Ag6AuZn2 [C2/m] | r2SCAN | Im ε_inter at ħω = 0.5 eV: 83 | Im ε_inter at ħω = 0.75 eV: 41 | Im ε_inter at ħω = 1 eV: 29 | Im ε_inter at ħω = 1.25 eV: 15 | Im ε_inter at ħω = 1.5 eV: 9.0 | Im ε_inter at ħω = 2 eV: 4.6
MgTi2Mo [P4/mmm] | r2SCAN | atomic volume: 17.7 Å³/atom
perovskite YCrO3(001) with an orthorhombic IrGe(011) overlayer | r2SCAN+rVV10 | shortest film–substrate distance: 1.89 Å
RaF2 [Fm-3m], electrons | r2SCAN + spin-orbit coupling | absolute Seebeck coefficient S(T = 300 K) at doping level N = 1e+18 cm⁻³: -386 μV/K | absolute Seebeck coefficient S(T = 300 K) at doping level N = 1e+19 cm⁻³: -197 μV/K | absolute Seebeck coefficient S(T = 300 K) at doping level N = 1e+20 cm⁻³: -60 μV/K
HfSnS3 [P2_1/c] | G0W0 with spin-orbit coupling | theoretical electronic band gap: 2.08 eV
BaAl(BO3)F2 [P6_3/m] | r2SCAN | atomic volume: 12.1 Å³/atom; vs expt.: volume = 12.12 Å³/atom (diffraction)
MgCoRhSn [F-43m] | r2SCAN | net magnetization: 0.00 μ_B/atom
inverse trirutile Cr2MoO6 | r2SCAN+U | stiffness coefficient c11: 292 GPa | stiffness coefficient c12: 213 GPa | stiffness coefficient c13: 150 GPa | stiffness coefficient c33: 435 GPa | stiffness coefficient c44: 118 GPa | stiffness coefficient c66: 228 GPa
Al3In2N5 [Immm], lattice fixed to that of Sc3In2N5 | PBEsol | lowest zone-center optical phonon frequency (negative if imaginary): -249.7 cm⁻¹
film of bcc V(100) on monoclinic As2Se3(010), fit 2 | r2SCAN+rVV10 with HSE06 band edges (remark: this method failed a lab check: a barrier's change between two metals on one substrate) | n-type SBH: 1.14 eV | p-type SBH: 0.821 eV
MgIrZn4 [P6/mmm] | r2SCAN | plasma energy: 5.96 eV | square root of the mean-square Fermi velocity: 9.37 ×10⁵ m/s | ρ_0λ product: 13.1 ×10⁻¹⁶ Ω m² | lowest free-carrier plasma energy: 4.76 eV | plasma frequency along the direction where it is highest: 6.48 eV | ρ_0λ along the best axis: 11.0 ×10⁻¹⁶ Ω m²
Sr2IrGe2 [C2/m] | r2SCAN | resistivity × MFP, worst axis: 61.6 ×10⁻¹⁶ Ω m²
NbInSn [Cmcm], on the lattice of ZrInSn | vdW-DF-C09 | density of states N(E) averaged over approximately E_F ± 0.2 eV: 0.456 states/eV per atom
Ca2AgGe [Fm-3m] | r2SCAN | density of states at the Fermi level: 0.49 per eV per atom
alpha-FeO(OH) | r2SCAN+U | phonon free energy at 50 K: 130 meV per atom | phonon free energy at 100 K: 129 meV per atom | phonon free energy at 200 K: 124 meV per atom | phonon free energy at 298 K: 113 meV per atom | phonon free energy at 600 K: 50 meV per atom | phonon free energy at 1000 K: -82 meV per atom
C24H16CuF6O4 [P-1] | r2SCAN+rVV10 | copper electric field gradient (V_zz): 4.55 ×10²¹ V/m² | electric field gradient asymmetry η at the copper nucleus: 0.78 | unsigned quadrupole coupling constant (QCC) of Cu: 24.2 MHz | highest zero-field quadrupole resonance frequency of the Cu nuclei: 13.3 MHz
Zn5OTe4 [I-4] | evGW0@r2SCAN | theoretical electronic band gap: 1.66 eV
Zn3Ta2O8 [C2/c] | HSE06 | theoretical electronic band gap: 5.55 eV; vs expt.: band gap = 4.5 eV (powder, UV-Vis diffuse reflectance)
Au2CuSbSe4 [I-42m], at 2 GPa | PBEsol | density of states N(E) averaged over approximately E_F ± 0.2 eV: 0.440 states/eV per atom
cubic Y2O3, nearest-neighbor Hf_Y–Zr_Y pair | HSE06 | E(+2/+1) - E_VBM: 4.81 eV | E_CBM - E(+2/+1): 0.84 eV | E(+1/0) - E_VBM: 4.93 eV | E_CBM - E(+1/0): 0.73 eV | E(0/-1) - E_VBM: 5.41 eV | E_CBM - E(0/-1): 0.25 eV
VGe2 [P6_222] | r2SCAN | shear modulus μ: 114 GPa | elastic modulus (E): 271 GPa
Sr7Au5 [C2/m] | r2SCAN | density of states at the Fermi level: 0.51 per eV per atom
Rb2MnF5 [P4/mmm] | r2SCAN+U | net magnetization: 0.00 μ_B/atom
Zr4CuZn [P4/mmm] | r2SCAN | 4d-projected local density of states at the Fermi level per eV per zirconium atom: 0.84 | 3d-projected local density of states at the Fermi level per eV per copper atom: 0.11 | 3d-projected local density of states at the Fermi level per eV per zinc atom: 0.014
SrGaAtO6 [P-31c] | r2SCAN | Ga–O nearest-neighbor distance: 1.99 Å | At–O nearest-neighbor distance: 2.00 Å | Sr–O nearest-neighbor distance: 2.55 Å
scheelite-type ZrGeO4 | r2SCAN (remark: without LO-TO splitting) | ω_max(Γ): 794 cm⁻¹; vs expt.: highest zone-centre phonon = 802 cm⁻¹ (powder, Raman spectroscopy)
δ′-NbN [P63/mmc], +1.5% uniaxial strain along [1-100], other dimensions held | CHGNet 0.3.0 (machine-learned potential) (remark: without LO-TO splitting) | ω_max(Γ): 565 cm⁻¹
Co3Sb/amorphous HfO2 | r2SCAN (remark: a learned potential made the glass; this method failed a lab check: effective work function on HfO₂) | effective workfunction Φ_eff: 4.643 eV
MnPa2S6 [Pnnm] | r2SCAN+rVV10 | mean Bader charge on manganese atoms: 1.30 e | mean Bader charge on protactinium atoms: 2.37 e | mean Bader charge on sulfur atoms: -1.01 e
CsPbCuF6 [Imma] | HSE06 | theoretical electronic band gap: 1.51 eV
Cu4InSb [F-43m] | r2SCAN | atomic volume: 15.3 Å³/atom
Ti4Nb3Al9 [P4/mmm] | r2SCAN | 3d-projected local density of states at the Fermi level per eV per titanium atom: 1.17 | 4d-projected local density of states at the Fermi level per eV per niobium atom: 0.80 | 3p-projected local density of states at the Fermi level per eV per aluminum atom: 0.17